DFT results

Calculations on V2WSi6 (#21) ([001] axis strained uniaxially by -2%) with GGA-PBEsol yield a calculated band gap of 0.00 eV.
Calculations on Ti2Ta2AlC3 (P3m1) with r2SCAN meta-GGA yield a density of states within about 0.4 eV of the Fermi level of 0.273 states/eV per atom.
Calculations on AgZn4Al5 (#12) with r2SCAN meta-GGA yield a permittivity at 633 nm (ε1) of -22 and a permittivity at 633 nm (ε2) of 18.
Calculations on Ba3Mg2Ag2Au4 (#164) with r2SCAN meta-GGA yield a shear modulus of 15.7 GPa, a Young's modulus of 42.1 GPa, a Poisson ratio of 0.34, a density of 7.68 g/cm³, a hydrostatic bulk modulus of 41.6 GPa and a universal anisotropy index of 0.21.
Calculations on Sc2VRu5Si2 (#127) with r2SCAN meta-GGA yield a unscreened plasma energy of free electrons of 2.43 eV, a least unscreened plasma energy over polarisations of 1.84 eV, a lowest plasmon of 20.99 eV, a sunlight absorbed by an opaque piece of 46 %, a daylight through a 10 nm film of 15 % and a width of hyperbolic range of 0.00 eV.
Calculations on Co2Pt (I4/mmm) with r2SCAN meta-GGA yield a nearest neighbours (Co–Co) of 2.44 Å and a nearest neighbours (Co–Pt) of 2.65 Å.
Calculations on La2ZnMnO6 (#12) with r²SCAN+U yield a gap slope with pressure of 19.8 meV/GPa, a calculated gap slope with log volume of -3.39 eV, a calculated least direct gap slope with log volume of -2.96 eV, a log moment slope with log volume of 0.40 and a hydrostatic bulk modulus of 171 GPa.
Calculations on KV(SO4)2 (#148) with r²SCAN+U yield a magnetisation of 0.15 T.
Calculations on the (010) surface plane of Ag2CdSiSe2S2 (#7) with r2SCAN meta-GGA yield a surface ionization energy of 5.80 eV.
With r2SCAN meta-GGA, we obtain for ordered Mg0.2Zn0.8Ni (#123) a mean Bader basin volume (Mg) of 5.4 Å³, a mean Bader basin volume (Ni) of 13.9 Å³ and a mean Bader basin volume (Zn) of 11.2 Å³.
Calculations on Cs2AgBiCl6 double perovskite (Fm-3m) with AM05 yield an isotropic shear modulus of 8.18 GPa, an isotropic Young's modulus of 22.1 GPa, an isotropic Poisson's ratio of 0.353, an elastic constant C11 of 36.4 GPa, an elastic constant C12 of 19.4 GPa and an elastic constant C13 of 19.4 GPa. When it is measured, the C11 is 42.8 GPa (single crystal, 293 K, Brillouin light scattering) and the C12 is 21.2 GPa (single crystal, 293 K, Brillouin light scattering).
With HSE06 hybrid DFT, we obtain for ordered Ba0.5Sr3.5CuCo3O12 (#38) a sizes of the largest moments within atomic spheres (Co) of 2.49 μB, a sizes of the largest moments within atomic spheres (Cu) of 0.55 μB and a sizes of the largest moments within atomic spheres (O) of 0.13 μB.